According to DFT-PBEsol, TaW2 [I4/mmm] (on the lattice of TaNi2) (remark: without LO-TO splitting) has an ω$_{max}$(Γ) of 296 1/cm. According to PET-OMAD-S (machine-learned potential), B2 MgAg [Pm$\bar{3}$m] (at p = 10 GPa) (remark: without LO-TO splitting) has an ω$_{max}$(Γ) of 260 1/cm. At the DFT-PBEsol level, PbBrCl [P4/nmm] (remark: without LO-TO splitting) shows an ω$_{max}$(Γ) of 179 1/cm. At the DFT-PBEsol level, In$_2$BP$_2$As [I$\bar{4}$m2] (remark: without LO-TO splitting) shows an ω$_{max}$(Γ) of 577 1/cm. At the DFT-PBE level, rutile GeO$_2$ (biaxially strained by -1.2% in the (001) plane) (remark: without LO-TO splitting) shows an ω$_{max}$(Γ) of 793 1/cm. In the lab, unstrained GeO2 (rutile-type, P42/mnm) shows a highest zone-centre phonon of 873 cm⁻¹ (300 K, micro-Raman spectroscopy). According to r2SCAN+rVV10, Na$_3$AlF$_6$ [R$\bar{3}$] (remark: without LO-TO splitting) has an ω$_{max}$(Γ) of 598 1/cm. As measured, Na3AlF6 (P21/c) has a highest zone-centre phonon of 608 cm⁻¹ (powder, 295 K, ATR infrared). According to PET-OMat-S (machine-learned potential), wurtzite CdSe [P6$_3$mc] (ε_[0001] = +2%, uniaxial) (remark: without LO-TO splitting) has an ω$_{max}$(Γ) of 169 1/cm. At the revPBE level, Hf$_2$Pd [I4/mmm] (biaxially strained by +1% in the (001) plane) (remark: without LO-TO splitting) shows an ω$_{max}$(Γ) of 164 1/cm.